Simulation summary

compound  symmetry  system  functional  result  measured
monoclinic Mo3S3Se2Te  Cm, monoclinic  +1.5% biaxial strain in the (001) plane  SCAN0  computed minimum direct band gap 2.523 eV  -
trigonal B4NP2As  P3m1, trigonal  -  sX-LDA  computed minimum direct band gap 0.506 eV  -
hexagonal La2O3  P-3m1  -  sX-LDA  computed minimum direct band gap 5.105 eV  La2O3 (C-form, Ia-3): optical gap = 5.6 eV (film, onset of strong absorption, UV absorption edge)
trigonal Zn8S3SeTe4  P3m1, trigonal  -  LDA  computed minimum direct band gap 0.146 eV  -
orthorhombic LuScInF7  Amm2, orthorhombic  -  HISS  computed minimum direct band gap 5.859 eV  -
Mg2GeO4  Pbam  (010) surface, 4.5 Å film  PBEsol  computed minimum direct band gap 2.849 eV  Mg2GeO4 (spinel, Fd-3m): optical gap = 5.1 eV (film, spectroscopic ellipsometry)
zircon-type ScVO4  I41/amd  -3.6% uniaxial strain along [001], other dimensions held  r2SCANh  computed minimum direct band gap 4.092 eV; median photon energy of the optical transitions 8.093 eV  unstrained ScVO4 (I41/amd): optical gap = 3.49 eV (77 K, lowest band of the luminescence excitation spectrum)
PF3  Ama2  at 2 GPa  SG4  computed minimum direct band gap 5.818 eV  -
rhombohedral MgZn6Se5Te2  R3m, rhombohedral  -1.6% biaxial strain in the (0001) plane  r2SCAN  computed minimum direct band gap 0.714 eV  -
monoclinic arsenic selenide  C2/m, monoclinic  +3% uniaxial strain along [100], other dimensions held  HISS  computed minimum direct band gap 1.385 eV  unstrained As2Se3 (phase not stated): smallest direct gap = 2.2 eV (single crystal, optical absorption and photoconduction)
K2HgSnTe4  I-42m  on the lattice of Rb2HgSnTe4  HSE06@PBE  computed minimum direct band gap 1.440 eV  -
trigonal Sr2CdZnO2S2  P3m1, trigonal  on the lattice of Ba2CdZnO2S2  HSE06  computed minimum direct band gap 2.905 eV  -
monoclinic BeZn2CdSeTe3  Pm, monoclinic  at 4 GPa  r2SCAN  computed minimum direct band gap 1.461 eV  -
monoclinic In3Al3As4P2  Cm, monoclinic  at 1.5 GPa  HSE06  computed minimum direct band gap 1.782 eV  -
rhombohedral In2Ga2P3As  R3m, rhombohedral  on the lattice of In2Ga2P3Sb  HSE06  computed minimum direct band gap 0.944 eV  -
monoclinic KAgHgS2  C2/m, monoclinic  +3% biaxial strain in the (010) plane  HSE06  computed minimum direct band gap 1.181 eV; E_strain 3.968 meV atom⁻¹; average in-plane stress (tensile positive) 0.805 GPa  -